Calculated properties

We ran r2SCAN+rVV10 on Rb2Si2S5 (space group C2/c) (remark: without LO-TO splitting) and found that its highest optical phonon frequency at Γ is 643 1/cm. We ran r2SCAN meta-GGA on CuAlSnSe4 (space group I-4) (remark: without LO-TO splitting) and found that its highest optical phonon frequency at Γ is 348 1/cm. When Ni5Pt (space group P-6m2) (biaxial ε_∥ = +1.5%, (0001) plane) is calculated with PET-OMat-S (machine-learned potential) (remark: without LO-TO splitting), the highest optical phonon frequency at Γ is 281 1/cm. We ran HSE06+D3 on ZrHf2SSe5 (space group Cm) ((001) biaxial strain, ε_∥ = +2%, ε_⊥ = 0) (remark: without LO-TO splitting) and found that its highest optical phonon frequency at Γ is 287 1/cm. When 4H-zinc sulfide (under uniaxial strain of -1% in the [11-20] direction) is calculated with r2SCAN meta-GGA (remark: without LO-TO splitting), the highest optical phonon frequency at Γ is 342 1/cm. As measured, unstrained ZnS (F-43m) has a highest zone-centre phonon of 277.5 cm⁻¹ (16 K, Raman scattering). We ran r2SCAN meta-GGA on Ca3PN (space group Pnma) (remark: without LO-TO splitting) and found that its highest optical phonon frequency at Γ is 503 1/cm. We ran r2SCAN meta-GGA on SiGe7 (space group P-4m2) (remark: without LO-TO splitting) and found that its highest optical phonon frequency at Γ is 399 1/cm. When indium monoselenide (InSe) (space group C2/m) (under uniaxial strain of -4.5% in the [001] direction) is calculated with HSE06+D3 (remark: without LO-TO splitting), the highest optical phonon frequency at Γ is 226 1/cm. In experiments on unstrained InSe (gamma (layered), R3m), the highest zone-centre phonon is 227 cm⁻¹ (Raman). We ran PET-OMAD-S (machine-learned potential) on InSc2YN (space group P4/mmm) (remark: without LO-TO splitting) and found that its highest optical phonon frequency at Γ is 478 1/cm. When TiCrNaS4 (space group Cm) is calculated with r2SCAN meta-GGA (remark: without LO-TO splitting), the highest optical phonon frequency at Γ is 387 1/cm. We ran DFT-LDA on AsSAt (space group P21/m) (remark: without LO-TO splitting) and found that its highest optical phonon frequency at Γ is 318 1/cm. When RbLiMg3O4 (space group Cm) is calculated with HSE06 hybrid DFT (remark: without LO-TO splitting), the highest optical phonon frequency at Γ is 634 1/cm.